- MoN(10-10) (P6_3mc)/NaErS2(10-14) (R-3m): r2SCAN+rVV10 (remark: this method failed a lab check: work of separation) work of separation 1.05 J/m²
- Cs3As (caesium arsenide) (P6_3cm), after r2SCAN+rVV10 structural relaxation: LAK calculated band gap 0.4 eV
- bcc gold: r²SCAN volume 18 Å³ per atom; vs measured: Au (Fm-3m): volume 16.88 Å³/atom (293 K, diffraction)
- Y2CrVO8 (F222): r2SCAN+U calculated least direct gap 0.74 eV